Simulation summary

[rVV10] C11H8BrN3O (No. 2), at a pressure of 2 GPa: V/N = 9.5 A^3/atom; vs experiment: C11H8BrN3O (P-1) at ambient pressure: volume = 10.93 Å³/atom (173 K, diffraction)
[r2SCAN+U] Cs2CeGe2O6 (No. 166): V/N = 18.2 A^3/atom
[r²SCAN] Cu3AsS3Se (No. 8), -2.25% (010) biaxial strain: V/N = 18.4 A^3/atom
[HSE06] HfMoGe (Pnma), +1% biaxial strain in the (010) plane: V/N = 17.1 A^3/atom
[HSE06] La6MoO12 (No. 148): V/N = 15.9 A^3/atom
[rVV10] Si2HCl5 (P21/c): V/N = 25.4 A^3/atom
[HSE06] Ca2LaRuO6 (No. 2) (remark: doubtful): V/N = 13.8 A^3/atom
[r²SCAN] CdMg3Se4 (No. 25): V/N = 26.9 A^3/atom